Calculated properties

formula & space group & case & method & remark & result & experiment \\
\hline
tetragonal CaGe2MgNi & I-4m2 & - & r²SCAN & - & imaginary part of the dielectric constant due to interband transitions at 0.5 eV 39; imaginary part of the dielectric constant due to interband transitions at 0.75 eV 31; imaginary part of the dielectric constant due to interband transitions at 1 eV 18; imaginary part of the dielectric constant due to interband transitions at 1.25 eV 14; imaginary part of the dielectric constant due to interband transitions at 1.5 eV 11; imaginary part of the dielectric constant due to interband transitions at 2 eV 14 & - \\
hexagonal tungsten carbide & P-6m2 & - & PBE0 & - & lattice parameter along the a axis 2.899 Å; length of lattice vector c 2.828 Å & a = 2.902, c = 2.831 Å (diffraction) \\
Ruddlesden–Popper Ba3O7Sn2 & - & - & AMSET without the carriers' screening of phonons (r²SCAN's bands fitted to HSE06's, with spin-orbit coupling) & - & electron mobility at 900 K (AMSET) 8 cm²/(V s); maximum n-type power factor at 900 K (AMSET) 2.2 μW/(cm K²); thermoelectric power from AMSET for 10¹⁹ electrons/cm³ at 900 K -307 uV/K; maximum n-type thermoelectric figure of merit at 900 K for an assumed κL 0.16; electron mobility μe at 900 K along the second-highest-mobility axis (AMSET) 10 cm²/(V s); intrinsic electron–polar-phonon scattering rate at 900 K 524.2 per ps & - \\
trigonal BrCdCl & P3m1 & - & r²SCAN+rVV10 & - & main component Vzz of the EFG tensor at Cd 1.36 ×10²¹ V/m²; quadrupole asymmetry parameter for cadmium 0.00; main component Vzz of the EFG tensor at Br -1.34 ×10²¹ V/m²; quadrupole asymmetry parameter for bromine 0.00; magnitude of CQ(Br) 9.98 MHz; Br NQR frequency ν_NQR (highest line) 4.99 MHz & - \\
orthorhombic CdMg2S3 & Fdd2 & - & r²SCAN & - & main component Vzz of the EFG tensor at Cd 0.49 ×10²¹ V/m²; quadrupole asymmetry parameter for cadmium 0.39 & - \\
rhombohedral Al5In2Sb7 & R3m & on the lattice of In2Ga5Sb7 & PBEsol & without LO-TO splitting & highest phonon wavenumber at q = 0 (without LO–TO splitting) 326 cm^-1 & - \\
monoclinic Cl8HgMn2Pb & P2/m & - & r²SCAN+U+rVV10 & - & E_f -1.30 eV per atom & - \\
rhombohedral CoO8Pt3 & R-3m & - & r²SCAN+rVV10 & - & main component Vzz of the EFG tensor at Co 8.08 ×10²¹ V/m²; quadrupole asymmetry parameter for cobalt 0.00; magnitude of CQ(Co) 82.1 MHz; Co NQR frequency ν_NQR (highest line) 17.6 MHz & - \\
ullmannite-type BiIrSe & - & self-trapped hole polaron & r²SCAN & no self-trapped carrier was found & energy gain of the trapped state over the delocalized state 0.00 eV & - \\
rhombohedral ordered Mg0.8Hg0.2S & R3m & - & r²SCAN & - & average vibrational frequency of the magnesium atoms 257 cm^-1; average vibrational frequency of the mercury atoms 57 cm^-1; average vibrational frequency of the sulfur atoms 236 cm^-1 & - \\
tetragonal HfMn2Ni9 & P4/mmm & - & PET-OMat-S (machine-learned potential) & - & frequency of the lowest Γ-point optical mode (negative values denote imaginary frequencies) 95.52 cm^-1 & - \\
rhombohedral Al3Nb2Ni & R-3m & - & LDA & - & V/N 14.4 Å³ per atom & - \\
orthorhombic tin monosulfide & Cmc21 & - & r²SCAN+rVV10 and r²SCAN & - & effective longitudinal optical phonon frequency 31 meV & - \\
monoclinic BFeH2O10P2Sr & C2/c & - & r²SCAN+U & without LO-TO splitting & highest phonon wavenumber at q = 0 (without LO–TO splitting) 3206 cm^-1 & - \\
Cu2CdSiTe2S2 & Fmm2 & Cu vacancy & HSE06 & - & ε(0/-) − Ev 0.05 eV; Ec − ε(0/-) 1.12 eV & - \\
zinc-blende ZnSe & F-43m & F on Se's site & HSE06 & - & ε(+/-) − Ev 2.13 eV; Ec − ε(+/-) 0.28 eV & - \\